Calculated properties

compound; space group; case; theory; remark; result; observed
FeNaAs; #129; -; LDA (VWN); -; density of states within about 0.2 eV of the Fermi energy 0.531 states/eV per atom; -
ordered W0.5Mo0.5Si2; #123; -; DFT-r2SCAN; -; "volumetric mass density 8.11 g cm⁻³; decomposition energy ΔEd (compound minus competing phases) -1 meV atom⁻¹; DOS at the Fermi level 0.067 per eV per atom"; -
Ti3V2Si3; P63/mcm; -; DFT-PBE; -; average volume per atom 14.4 A^3/atom; -
w-BN; -; -0.8% biaxial strain in the (11-20) plane; GFN1-xTB (tight binding); -; average volume per atom 5.8 A^3/atom; unstrained BN (F-43m): volume = 5.91 Å³/atom (diffraction)
InNaCs2H6; #164; -; DFT-r2SCAN; -; ΔHf -0.21 eV per atom; -
Hg2As3Br; #15; -; r2SCAN+D3; -; average volume per atom 25.5 A^3/atom; -
β′-ZnAg; #221; -; DFT-r2SCAN; -; "volumetric mass density 9.29 g cm⁻³; cohesive energy Ec 2.20 eV per atom; DOS at the Fermi level 0.23 per eV per atom"; -
Al3Cu2Ir; #123; -; PET-OMAD-S (machine-learned potential); -; K0 151 GPa; -
NiPdPt2Si4; #6; -; AM05; -; theoretical bandgap energy 0.00 eV; -
Np3Rb2O10; #139; -; DFT-r2SCAN; -; "maximum atomic magnetic moment μ_max 1.01 Bohr magnetons; volume magnetization μ0M 0.00 T; energy of the lowest non-ferromagnetic order relative to the ferromagnetic state -17 meV per magnetic atom"; -
Hf2SSe3; Pm; sheet, 2 layers; MACE-MPA-0+D3(BJ) (machine-learned potential); -; cleavage energy Ecl 0.47 J m⁻²; -
P3N5; #55; -; DFT-r2SCAN; -; "shear elastic modulus 184 GPa; elastic modulus (E) 442 GPa"; -
MgTe; #225; -; HSE06@PBE; -; theoretical bandgap energy 1.09 eV; MgTe (phase not stated): band gap = 3.6 eV
MoSi; #129; -; r2SCAN, from the optical spectrum; -; ħω_p (Drude) 3.84 eV; -
CeThN2Se; P3m1; temperature: 300; Boltzmann equation in PET-OMat, on a structure that the potential relaxed and DFT didn't; -; "relative weight of the Wigner coherence term in κ_lat at 300 K (BTE with an ML interatomic potential) 1 %; four-phonon scattering rate normalized to the total rate for heat-carrying phonons at 300 K (BTE with MLP force constants) 5 %; mean free path above which phonons carry half of the heat at 300 K (Boltzmann transport, machine-learned potential) 44.3 nm"; -
PdLi2Ge2; #141; -; DFT-r2SCAN; -; average volume per atom 15.8 A^3/atom; -
SnSe, doped with 10^19.95 cm⁻³ Na, grown at 200 °C with anion share 1; -; -; r2SCAN; -; "log10 p (cm^-3) 19.95; acceptor transition level relative to the VBM 0.00104 eV; compensating charge density (log10 of the value in cm⁻³) 12.86; dopant chemical potential relative to saturation 0.0961 eV"; -
Y5Si3; P63/mcm; -; DFT-PBE; -; average volume per atom 24.7 A^3/atom; -
Ta4EuN5; #194; -; DFT-r2SCAN; -; "shear elastic modulus 204 GPa; elastic modulus (E) 496 GPa"; -
Cr2Cs2Cl5F; #9; -; r2SCAN+U; -; theoretical min. direct gap 1.47 eV; -
RaHfS3; Pm-3m; (110) surface; r2SCAN+rVV10; -; surface energy γ 0.84 J m⁻²; -
BaPd5P3; Cmcm; -; PBEsol, quasi-harmonic to first order; -; "orientationally averaged linear TEC α at T = 300 K (GGA-PBEsol) 13.3 10⁻⁶/K; PBEsol mean coefficient of linear thermal expansion (CLTE) between 300 and 1000 K 14.0 10⁻⁶/K; mode-averaged Grüneisen parameter at 300 K calculated with the PBEsol functional 2.26; thermal pressure coefficient αK_T at 300 K (PBEsol) 5.20 MPa/K"; -
ordered Mg0.5Zn0.5O; #166; -0.75% biaxial strain in the (11-20) plane; PET-OMAD-S (machine-learned potential); -; "lattice thermal conductivity (κxx + κyy + κzz)/3 at 300 K 10.77 W/(m K); 300 K lattice thermal conductivity (LTC) transverse to the c axis 11.69 W/(m K); phonon thermal conductivity along the c-axis at 300 K 8.930 W/(m K); directionally averaged lattice thermal conductivity at 300 K without isotope scattering 11.05 W/(m K)"; -
RbNa2Au3Sb2; R-3m; -; DFT-r2SCAN; -; average volume per atom 27.4 A^3/atom; -
Ta2PdSe6; #12; -; r2SCAN+rVV10; -; "current spin polarization (I_maj − I_min)/(I_maj + I_min) 0.0 %; rms group velocity of electrons at the Fermi energy 3.63 10⁵ m/s; minimum plasma energy ħω_p over all directions 0.28 eV; resistivity scaling figure of merit ρ0 × λ 81.8 10⁻¹⁶ Ω m²; ρ0λ along the optimal transport axis 32.9 10⁻¹⁶ Ω m²; maximum plasma frequency 2.56 eV"; -
Cr5O12; Fmm2; -; r2SCAN+rVV10; -; "volumetric mass density 3.68 g cm⁻³; decomposition energy ΔEd (compound minus competing phases) 47 meV atom⁻¹; cohesive energy Ec 5.06 eV per atom"; -
Sr2GeTeSe3; Ama2; -; DFT-r2SCAN; -; magnetization M 0.00 μB per atom; -
AuLaGe; #186; -1.5% biaxial strain in the (0001) plane; DFT (LDA); doubtful; density of states within about 0.2 eV of the Fermi energy 0.253 states/eV per atom; -
Ta4N5; #87; -; r2SCAN, from the optical spectrum; -; ħω_p (Drude) 5.39 eV; -
PaLi5O5; #12; -; DD-r2SCANH with spin-orbit coupling; -; theoretical bandgap energy 6.07 eV; -
Fe2PbO4; #40; -; r2SCAN+U; -; "volumetric mass density 5.79 g cm⁻³; decomposition energy ΔEd (compound minus competing phases) 36 meV atom⁻¹"; -
hauerite (MnS2); -; -; DFT-r2SCAN; -; magnetization M 0.00 μB per atom; -